Calculated properties

Within r2SCAN, GaH3Mn (Pm-3m) is found to have a calculated density of 4.46 g/cm^3, a decomposition energy ΔE_d (compound minus competing phases) of 342 meV atom⁻¹, a cohesive energy of 2.37 eV/atom and a N(E_F) of 0.20 per eV per atom.

The (100) surface of W3ReGeAs5 (Cm) was studied in RPBE, where its DFT-RPBE adsorption energy E_ads of H equals -0.47 eV, its DFT-RPBE adsorption energy E_ads of S equals -1.16 eV and its difference in energy of adsorption (H minus S) at the GGA-RPBE level equals 0.69 eV.

Within r2SCAN, H6SnSr (R-3m) is found to have a computed VBM–CBM gap of 1.4 eV.

HfSSi (P4/nmm) was studied in r²SCAN, from the optical spectrum, where its free-carrier plasma energy equals 2.82 eV.

As2CaMg2 (P-3m1) was studied in PET-OMat-S (machine-learned potential), where its cell volume per atom equals 24 Å^3/atom. When As2CaMg2 (P-3m1) is measured, the volume is 23.26 Å³/atom (diffraction).

AsBrCa2 (R-3m) was studied in PBEsol, where its enthalpy of formation equals -1.6 eV/atom.

C4MoTaW2 (Pmm2) was studied in PBEsol (remark: without LO-TO splitting), where its maximum zone-center phonon frequency (no LO-TO splitting) equals 747 cm⁻¹.

Within HSE06@PBE, a 2D sheet of Al2SeTe (two monolayers in the same orientation, selenium above aluminum) is found to have a computed VBM–CBM gap of 2.0 eV.

Hg2Li3Na (P6/mmm) was studied in r2SCAN, where its solar absorption efficiency of a flat surface equals 24 %, its localized surface plasmon resonance quality factor −ε_1/ε_2 at 555 nm equals 1.91, its reflectance R at λ = 555 nm equals 73 %, its T_vis (daylight, 10 nm thick film) equals 55 %, its reflectivity difference ΔR between polarisations at λ = 555 nm equals 22 points and its intermediate-to-maximum principal plasma frequency ratio equals 0.80.

Ba3Tm4O9 (R3) was studied in r2SCAN, where its enthalpy of formation equals -3.6 eV/atom.

Within r²SCAN+rVV10, HfS2SeSn (Pnma) is found to have a relative mass loss Δm/m_0 for the first S removal step of 7.3 %.

Li2NaNbSe4 (C2) was studied in QSGW, where its computed VBM–CBM gap equals 2.6 eV.

Within HSE06, Ga4Rb4Sn19 (P-43n) is found to have a computed VBM–CBM gap of 1.0 eV.

Si2GeSn (Fmm2) was studied in optB86b-vdW (remark: doubtful: it includes the strain energy of another functional's geometry), where its enthalpy of formation equals 0.2 eV/atom.

Within r2SCAN, Sb7Ti2Zr8 (Pnnm) is found to have an electron velocity at the Fermi level of 2.08 10⁵ m/s.

Within PBE, CNTi4V2 (P-3m1) (remark: doubtful: it includes the strain energy of another functional's geometry) is found to have an enthalpy of formation of -0.6 eV/atom.